With r²SCAN+rVV10, we obtain for cubic Bi₂Sn₂O₇ (110) on top of pyrochlore Gd₂Ti₂O₇ (110) a W_sep of 2.45 J m-2 and a shortest distance across the interface of 1.96 angstrom. Calculations on P on Si's site next to Zr on Si's site in α-quartz SiO2 [P3221] with r²SCAN yield a binding energy E_b (energy cost of separating the pair) for P_Si• + Zr_Si× → (P_Si-Zr_Si)• of 0.40 eV. Experiment gives Si0.5Ge0.5 (alloy, amorphous) an optical gap of 1.43 eV (film, hydrogenated a-Si,Ge:H, about 50 at.% Ge, magnetron sputtered, Tauc plot). Calculations on rhombohedral ordered Si₀.₅Ge₀.₅ [R3, #146] (at p = 7.5 GPa) with SCAN yield a theoretical E_gap of 0.0 eV. Calculations on tetragonal Sc₃MgPt₂ [P4/mmm, #123] with r²SCAN yield a σ_abs/V for a small spherical nanoparticle in water at λ = 400–700 nm of 28 μm²/μm³ and a σ_abs/V for a small spherical nanoparticle in water at λ = 700–1350 nm of 6.7 μm²/μm³. Measurements on Mg2SiO4 (Pnma) find a volume of 10.37 Å³/atom (diffraction). With PET-OMat-S (machine-learned potential), we obtain for Mg2SiO4 [P-3m1] a cell volume per atom of 11 A^3/atom. Calculations on orthorhombic ScNbP [Pnma, #62] with r²SCAN yield a second-order elastic constant C44 of 113 GPa, a second-order elastic constant C55 of 77.7 GPa and a second-order elastic constant C66 of 113 GPa. Calculations on lanthanum hafnate pyrochlore with r²SCAN yield a misfit strain for the best symmetry-preserving match to Si(111) of 1.1 %, a minimum matching area on Si(111) within 2% lattice mismatch of 51 Å², an epitaxial strain on Si(111) (best simple symmetry-preserving lattice match) of 1.1 % and an epitaxial strain on Si(111) (best simple match) of 1.1 %. Calculations on a (0001) slab of Rh₂Co (roughly 13 Å in thickness, a {111} face of the cubic parent, outermost rhodium substituted with iridium) with GGA-PBEsol yield a net spin moment of 0.6 Bohr magnetons per atom. With r²SCAN, we obtain for monoclinic Ti₆RuAl [C2/m, #12] an elastic shear modulus of 64.8 GPa, a Young's modulus E of 167 GPa, a ν of 0.28, a calculated density of 5.32 g/cm³, a hydrostatic bulk modulus of 129 GPa and a universal elastic anisotropy index of 0.12. With r²SCAN+rVV10, we obtain for C14H15NO2S2 [P21] an average electron effective mass of 19.00 m_0. Calculations on monoclinic BaMnGaF₇ [C2/c, #15] with r²SCAN+U shifted to the HSE06 gap yield a long-wavelength limit of the optical refractive index n_∞ of 1.52, an electronic contribution to the dielectric constant of 2.31, a refractive index at 589 nm of 1.53, a birefringence in the long-wavelength limit of 0.004, a double refraction for 589 nm light of 0.004 and an Abbe number of 87. With GW (G0W0@r²SCAN), we obtain for MgZnS2 [P3m1] a theoretical E_gap of 4.2 eV.